crystal; space group; case; functional; result; observed
tetragonal Al2 Mg1 Ni2; No. 127; -; r2SCAN meta-GGA; "wavelength (dip in reflectance) 740 nm; reflectance (dip in reflectance) 54 %"; -
monoclinic Li1 Na3 Se6 Zr2; No. 12; -; r2SCAN meta-GGA; elastic constant (C46) 5.0 GPa; -
rhombohedral Se1 Y2 Zn2; No. 166; -; r2SCAN meta-GGA; "shear modulus 36.3 GPa; Young's modulus 94.0 GPa; Poisson ratio 0.29; density 5.82 g/cm³; hydrostatic bulk modulus 75.4 GPa; universal anisotropy index 0.85"; -
cubic calcium iron hydride (Ca2FeH6); No. 225; -; r2SCAN, under hydrostatic pressure; bulk modulus under hydrostatic pressure 64 GPa; -
orthorhombic phosphorus (P); No. 38; biaxial ε∥ = -1%, (001) plane; DFT-LDA; volume 18.7 Å³ per atom; unstrained P (Cmce): volume = 19.03 Å³/atom (293 K, diffraction)
monoclinic B2 Ni1 Rh3; No. 12; (100)-oriented surface, 10.9-Å-thick slab; r2SCAN meta-GGA; density of states within about 0.2 eV of the Fermi level 0.837 states/eV per atom; -
HfVSn4; I4/mcm; 119Sn Mössbauer spectrum; r2SCAN meta-GGA; "isomer shift against CaSnO3 or SnO2 (Sn) 2.11 mm/s; quadrupole splitting (Sn) 1.72 mm/s; field gradient Vzz (Sn) -20.6 ×10²¹ V/m²; field gradient's asymmetry (Sn) 0.21"; -
orthorhombic Ce1 Cr1 Cs1 O4; No. 74; -; r2SCAN+U; "energy above hull 313 meV/atom; density 5.70 g/cm³"; -
monoclinic La1 Li3 Pu2 S6; No. 12; -; r2SCAN meta-GGA; "energy above hull 30 meV/atom; cohesive energy 4.71 eV/atom; density 5.25 g/cm³; formation energy with spin-orbit coupling -1.955 eV/atom"; -
La5RhZn2; Pbam; -; r2SCAN meta-GGA; volume 29.5 Å³ per atom; -
orthorhombic Ca2 F3 La1 O4; No. 63; -; r2SCAN meta-GGA; "shear modulus 41 GPa; Young's modulus 108 GPa"; -
triclinic Br2 Ca3 O4 Si1; No. 2; (010)-oriented surface, 14.6-Å-thick slab; HSE06 hybrid DFT; calculated smallest direct gap 5.455 eV; -
cubic B6 Co21 Ge2; No. 225; -; r2SCAN meta-GGA; formation energy -0.11 eV per atom; -
trigonal K1 P2 Pb2 Rb1; No. 156; -; r2SCAN meta-GGA; volume 32.4 Å³ per atom; -
tetragonal Co1 Rh1 Si2 Sr2; No. 115; biaxial ε∥ = +3.6%, (001) plane; HSE06 hybrid DFT; density of states within about 0.2 eV of the Fermi level 0.373 states/eV per atom; -
VW4Ge3; I4/mcm; -1.5% biaxial strain in the (001) plane; PBEsol+DMFT; "largest lasting moment of a d shell in the paramagnet 0.170 μB; largest instantaneous moment of a d shell 1.844 μB; mass enhancement of the quasiparticles 1.075"; -
hexagonal Mo1 S8 W3; No. 187; V_W defect, Wyckoff position 1a (0, 0, 0); r2SCAN+rVV10 with HSE06 band edges; "transition level above valence band (0/-1) 0.37 eV; transition level below conduction band (0/-1) 0.95 eV; transition level above valence band (-1/-2) 0.96 eV; transition level below conduction band (-1/-2) 0.36 eV"; -
trigonal Ba1 F9 Ni2 Rb3; No. 164; -; r2SCAN+U; calculated band gap 5.38 eV; -
orthorhombic lanthanum yttrium oxide (110) on a hexagonal zinc oxide (11-20) substrate; -; -; r2SCAN+rVV10; "work of separation 1.68 J/m²; shortest distance across 1.91 Å; interface dipole -1.88 eV"; -
monoclinic Ac1 K1 Se4 Sr2; No. 10; -; r2SCAN+rVV10 shifted to the HSE06 gap; "refractive index at 589 nm (at 40° from c) 2.30; refractive index at 589 nm (along b) 2.33; refractive index at 589 nm (at 22° from a) 2.37"; -
cubic Be4 Mg1 Ni1; No. 216; -; r2SCAN meta-GGA; volume 9.6 Å³ per atom; -
film of cubic magnesium sulfide (100) on tetragonal lead titanate (100); -; -; r2SCAN+rVV10 with HSE06 band edges; "valence offset (film less substrate) 0.672 eV; conduction offset (film less substrate) 1.65 eV"; -
orthorhombic Ba1 Cu1 S3 Y1; No. 63; -; r2SCAN with spin–orbit coupling; undoped conductivity over relaxation time (900 K) 0.0011 ×10¹⁸ per Ω m s; -
C9H8BrNO; P-1; at 6 GPa; r2SCAN+D3(BJ); "longest distance from C to its first shell of neighbours 1.492 Å; change in volume -19.10 %"; -